Calculated properties

Within hybrid DFT (HSE06), ZnAlRhO4 (Imma) (temperature: 300) is found to have a lattice thermal conductivity along the c axis at room temperature (BTE, HSE06) of 43.43 W/m-K. Within hybrid DFT (HSE06), SrPtO3 (Cmcm) (temperature: 300) is found to have a lattice thermal conductivity along the c axis at room temperature (BTE, HSE06) of 23.20 W/m-K and a Δκ_L/κ_L from natural to isotopically pure composition (HSE06, 300 K) of 1.26 %. AlN (F-43m) (temperature: 300) was studied in hybrid DFT (HSE06), where its lattice thermal conductivity along the c axis at room temperature (BTE, HSE06) equals 313.47 W/m-K. Experiment gives AlN (wurtzite, P63mc) a thermal conductivity of 260 W/(m K). Within hybrid DFT (HSE06), ordered Mg0.75Zn0.25S (I-42m) (temperature: 300) is found to have a lattice thermal conductivity along the c axis at room temperature (BTE, HSE06) of 15.41 W/m-K. Within HSE06+D3, beta-GaS (temperature: 300) is found to have a lattice thermal conductivity along the c axis at room temperature (BTE, HSE06) of 4.39 W/m-K. In the lab, it shows a thermal conductivity of 10 W/(m K) (single crystal, in the basal plane, 295 K, steady-state heat flow). Within hybrid DFT (HSE06), ZB GaAs (temperature: 300) is found to have a lattice thermal conductivity along the c axis at room temperature (BTE, HSE06) of 45.07 W/m-K. Experiment gives it a thermal conductivity of 44 W/(m K) (zincblende, 298 K).